Simulation summary

compound  symmetry  system  theory  result  lab value
γ-indium(III) selenide  P6_1, no. 169  -  r2SCAN  D_calc 5.18 g/cm3; E_hull (compound itself excluded from the hull) -24 meV per atom; cohesion energy 3.17 eV/atom  In2Se3 (P63/mmc): density = 5.67 g/cm³; In2Se3 (phase not stated): cohesive energy = 3.05 eV per atom (heats of formation)
tetragonal BaGa4B5  P4/mmm, no. 123  -  r2SCAN  D_calc 5.50 g/cm3; E_hull (compound itself excluded from the hull) 72 meV per atom; cohesion energy 4.70 eV/atom; DOS at the Fermi level 0.18 per eV per atom  -
half-Heusler ScPtSb  F-43m, no. 216  -  PBEsol  D_calc 9.579 g/cm3; avg. NN distance rNN 2.731 angstrom; a 6.307 angstrom; average nearest-neighbor distance at the 8-coordinate Pt site 2.731 angstrom  a = 6.312 Å (powder)
orthorhombic Lu2NiPdAl4  Amm2, no. 38  spin-paired calculation  r2SCAN  D_calc 7.39 g/cm3; cohesion energy 4.72 eV/atom; DOS at the Fermi level 0.381 per eV per atom  -
orthorhombic ScCoC2H  Amm2, no. 38  -  PBE  D_calc 4.82 g/cm3; E_hull (compound itself excluded from the hull) 77 meV per atom; cohesion energy 5.69 eV/atom; DOS at the Fermi level 0.19 per eV per atom  -
cubic CuAl  Pm-3m, no. 221  -  r2SCAN  D_calc 5.82 g/cm3; E_hull (compound itself excluded from the hull) 69 meV per atom; cohesion energy 3.91 eV/atom; DOS at the Fermi level 0.26 per eV per atom  CuAl (body-centered orthorhombic): density = 5.13 g/cm³
trigonal V2CCl2  P-3m1, no. 164  -  r2SCAN+rVV10  D_calc 4.22 g/cm3; E_hull (compound itself excluded from the hull) 156 meV per atom; cohesion energy 5.20 eV/atom; DOS at the Fermi level 0.31 per eV per atom  -
tetragonal BaNd2PtO5  P4/mbm, no. 127  -  HSE06  D_calc 8.58 g/cm3; E_hull (compound itself excluded from the hull) -31 meV per atom  -